Crystal, Symmetry, System, Method, Remark, Result, measured
AlO(OH), Cmc21, -, r2SCAN+rVV10, -, hole density of states mass 3.2 m_e; effective density of valence states at 300 K 1.5e+20 per cm³; distance to the next valence band 0.62 eV, -
Ca3Mg3Zn, "P21/m, No. 11", -, r2SCAN meta-GGA, -, plasma frequency 3.27 eV; rms Fermi velocity 4.66 ×10⁵ m/s; resistivity times mean free path 22.9 ×10⁻¹⁶ Ω m²; lowest plasma frequency 2.48 eV; highest plasma frequency 4.31 eV; resistivity times mean free path along best axis 14.0 ×10⁻¹⁶ Ω m², -
Cu3O14P4Pd, "P-1, No. 2", -, r2SCAN+rVV10, the magnetic order is undecided, largest atomic moment 0.71 μB; magnetisation 0.05 T; lead of parallel spins over the best other order -12 meV per magnetic atom, -
Hg2Mg2Se3Te, "R3m, No. 160", under biaxial strain of +1% in the (11-20) plane, DFT (PBEsol), -, lowest optical phonon at the zone centre (negative if imaginary) 18.74 cm⁻¹, -
amorphous B0.53Mg0.47O0.784N0.32, -, -, r2SCAN+rVV10, a learned potential made the glass, mean Born charge (B) 1.97 e; mean Born charge (Mg) 2.03 e; mean Born charge (N) -2.00 e; mean Born charge (O) -1.72 e, -
cupromolybdite (Cu3Mo2O9), -, -, r2SCAN meta-GGA, -, energy above hull 10 meV/atom; cohesive energy 4.98 eV/atom; density 4.51 g/cm³, -
wurtzite CdTe, P63mc, -, r2SCAN+rVV10, -, hole mass (in the ab plane) 0.76 m_e; hole mass (along c) 1.1 m_e, "CdTe (F-43m): hole mass 0.63 m_e; CdTe (zincblende, F-43m): hole mass 0.66 m_e (77 K)"
CuV2S4, F-43m, "double counting: fixed, bands: r2scan, kelvin: 600", r2SCAN+DMFT at 600 K with a fixed double counting, -, "magnetic ions' share of the states at the poorer edge of the gap by DMFT, taken as 0 if there is no gap or a wide band sets it 0.00 %", -
MoTi5C4Si2, P3m1, -, HSE06 hybrid DFT, -, density of states within about 0.4 eV of the Fermi level 0.242 states/eV per atom, -
CoPd3Pt4, I4/mmm, -, r2SCAN meta-GGA, -, states at Fermi level with spin-orbit coupling 0.83 per eV per atom, -
PPdSr, "I41md, No. 109", -, r2SCAN meta-GGA, -, permittivity at 633 nm (ε1) 2.8; permittivity at 633 nm (ε2) 14, -
GeP2, Pbam, "Se on P's site, site 4g at 0.16 0.3 0, in the growth that favours it most", r2SCAN+rVV10 with HSE06 band edges, further charges may be stable, formation energy with Fermi level at valence band top (charge +1) -0.18 eV; formation energy with Fermi level at valence band top (charge -1) 2.91 eV, -
SSe2SnY4, "Imma, No. 74", -, r2SCAN+rVV10, -, "electrons per atom (filled shells, Y 4d) 2.1; electrons per atom (filled shells, Sn 5s) 1.3; band centre from the Fermi level (filled shells, Sn 5s) -7.73 eV; electrons per atom (filled shells, Sn 5p) 3.2; band centre from the Fermi level (filled shells, Sn 5p) -1.99 eV; electrons per atom (filled shells, Se 4p) 4.6", -
As4Ca3Ga2, "Pnnm, No. 58", -, HSE06 + spin-orbit coupling, -, undoped conductivity over relaxation time (600 K) 0.0012 ×10¹⁸ per Ω m s; undoped conductivity over relaxation time (900 K) 0.033 ×10¹⁸ per Ω m s, -
AgO2Tl, "R-3m, No. 166", under biaxial strain of +3.6% in the (11-20) plane, DFT-LDA, -, calculated band gap 0.0 eV, -
Ca2GaPd, "R3m, No. 160", -, r2SCAN+rVV10, -, volume 29 Å³/atom, -
alpha-quartz-type FeO4P, "P3121, No. 152", -, r2SCAN+U, -, bulk modulus 26 GPa, bulk modulus 24.2 GPa (high-pressure neutron powder diffraction)
CoCu2GaSc4, "R-3m, No. 166", -, r2SCAN meta-GGA, -, shear modulus 47.8 GPa; Young's modulus 122 GPa; Poisson ratio 0.27; density 5.29 g/cm³; hydrostatic bulk modulus 89.6 GPa; universal anisotropy index 0.51, -
CuPd6Zn, "P4/mmm, No. 123", -, r2SCAN meta-GGA, -, states at the Fermi level per eV per atom of its element (Pd 4d) 1.21; states at the Fermi level per eV per atom of its element (Cu 3d) 0.20; states at the Fermi level per eV per atom of its element (Zn 3d) 0.008, -
Zr6Si2P, P-62m, -, r2SCAN meta-GGA, -, plasma frequency 2.39 eV; rms Fermi velocity 4.11 ×10⁵ m/s; resistivity times mean free path 36.2 ×10⁻¹⁶ Ω m²; lowest plasma frequency 1.67 eV; highest plasma frequency 3.39 eV; resistivity times mean free path along best axis 18.3 ×10⁻¹⁶ Ω m², -
AlGeMn, "I4mm, No. 107", -, DFT-LDA, -, lowest optical phonon at the zone centre (negative if imaginary) 234.5 cm⁻¹, -
CoRh2Pt, I-4m2, -, r2SCAN + spin-orbit coupling, -, magnetic anisotropy constant 1.41 MJ/m³; magnetic anisotropy energy 0.48 meV per magnetic atom; magnetic anisotropy field 5.6 T; magnetic hardness parameter 2.12; bound on the energy product 79 kJ/m³; spin magnetisation 0.63 T, -
borazine (BH2N), -, at a pressure of 1 GPa, r2SCAN+D3(BJ), -, volume 8 Å³/atom, BH2N (P43212) at ambient pressure: volume 10.14 Å³/atom (diffraction)
Mg5Zn2, "C2/c, No. 15", -, r2SCAN meta-GGA, -, states at the Fermi level 0.37 per eV per atom, -